Simulation summary

With r2SCAN meta-GGA, we obtain for Ba2Pd12Ge7 in P-6 a heat of formation of -0.59 eV atom⁻¹. With SOGGA, we obtain for PdPt2TeS4Se in P1 (remark: doubtful: it includes the strain energy of another functional's geometry) a heat of formation of -0.35 eV atom⁻¹. Calculations on Sr2AuGa3Ge4 in P-4m2 with r2SCAN meta-GGA yield a heat of formation of -0.39 eV atom⁻¹. With DFT (PBEsol), we obtain for ordered Ta1.5Nb0.5WCu in Pmm2 a heat of formation of 0.04 eV atom⁻¹. In experiments on ScAl2 (Fd-3m), the formation enthalpy is -141.6 kJ/mol (reaction calorimetry). Calculations on ScAl2 in P6/mmm with HSE06 hybrid DFT (remark: doubtful: it includes the strain energy of another functional's geometry) yield a heat of formation of -0.52 eV atom⁻¹. With r2SCAN meta-GGA, we obtain for Ca2Mg3Cu in P6_3/mmc a heat of formation of -0.07 eV atom⁻¹. With r2SCAN meta-GGA, we obtain for AgGaSeS in Cc a heat of formation of -0.58 eV atom⁻¹. In the lab, HfTiO4 (orthorhombic alpha-PbO2 type, disordered, Pbcn) shows a formation enthalpy of -2034 kJ/mol (powder, 298 K, oxide-melt solution calorimetry with tabulated oxide enthalpies). Calculations on ordered Hf0.5Ti0.5O2 in P-4m2 with r2SCAN meta-GGA yield a heat of formation of -3.52 eV atom⁻¹. With r2SCAN meta-GGA, we obtain for CoBe3 in Fm-3m a heat of formation of -0.14 eV atom⁻¹. Calculations on Ag2CdPbS2Se2 in Fmm2 with r2SCAN-L yield a heat of formation of -0.32 eV atom⁻¹. With r2SCAN+rVV10, we obtain for ordered Mg0.2Cd0.8S in R3m a heat of formation of -0.95 eV atom⁻¹. With DFT-LDA, we obtain for ordered Cs0.5Rb0.5MgSb0.75As0.25 in I4mm a heat of formation of -0.65 eV atom⁻¹. Calculations on ZrTaC2 in P4mm with HSE06 hybrid DFT (remark: doubtful: it includes the strain energy of another functional's geometry) yield a heat of formation of -0.89 eV atom⁻¹. With r2SCAN+rVV10, we obtain for Hg3TeS2 in Cc a heat of formation of -0.17 eV atom⁻¹. With r2SCAN meta-GGA, we obtain for Sm2CuAs3O in Pnma a heat of formation of -1.63 eV atom⁻¹. Calculations on RbCd4P2Sb in R-3m with r2SCAN meta-GGA yield a heat of formation of -0.29 eV atom⁻¹. Calculations on sodium tin trichloride in Cm with DFT (PBEsol) yield a heat of formation of -1.35 eV atom⁻¹. Calculations on Y4SnC2Bi in P-6m2 with r2SCAN meta-GGA yield a heat of formation of -0.70 eV atom⁻¹. With r2SCAN meta-GGA, we obtain for Sc2Rh2Ga3Ge in Cm a heat of formation of -0.82 eV atom⁻¹. With DFT (PBEsol), we obtain for Nb5RuSiGe in P-4m2 ((2,2) superlattice) a heat of formation of -0.47 eV atom⁻¹. Calculations on K4NiP2S8 in P-1 with DFT-LDA yield a heat of formation of -0.96 eV atom⁻¹. With r2SCAN meta-GGA, we obtain for CrRh3 in Pm-3m a heat of formation of -0.15 eV atom⁻¹. With r2SCAN meta-GGA, we obtain for ZrNiZnAl in F-43m a heat of formation of -0.47 eV atom⁻¹. In the lab, Ta2Al (P42/mnm) shows a formation enthalpy of -34.2 kJ/mol (298 K, Knudsen effusion mass spectrometry). With r2SCAN+rVV10, we obtain for σ-Ta2Al a heat of formation of -0.29 eV atom⁻¹. With r2SCAN meta-GGA, we obtain for Na4CrNp3N8 in C2/m a heat of formation of -0.95 eV atom⁻¹. Calculations on Cs3Rb2NaCl6 in C2/m with r2SCAN+rVV10 yield a heat of formation of -2.23 eV atom⁻¹. With r2SCAN meta-GGA, we obtain for Ni5GaSe2 in I4/mmm (remark: doubtful: it includes the strain energy of another functional's geometry) a heat of formation of -0.36 eV atom⁻¹. Calculations on MgZr3Pt2PdAl2 in Amm2 with HSE06 hybrid DFT yield a heat of formation of -1.00 eV atom⁻¹. In the lab, MnB (Pnma) shows a formation enthalpy of -75.31 kJ/mol (298 K). Calculations on beta-manganese monoboride with r2SCAN meta-GGA yield a heat of formation of -0.47 eV atom⁻¹. Calculations on a configurationally random alloy of BPAs (As fraction 0.246) in F-43m with r2SCAN meta-GGA yield a heat of formation of -0.38 eV atom⁻¹. Calculations on CrOF in Pmmn with r2SCAN+U+rVV10 yield a heat of formation of -2.64 eV atom⁻¹. Calculations on RbP11 in P21/m with r2SCAN+rVV10 yield a heat of formation of -0.16 eV atom⁻¹.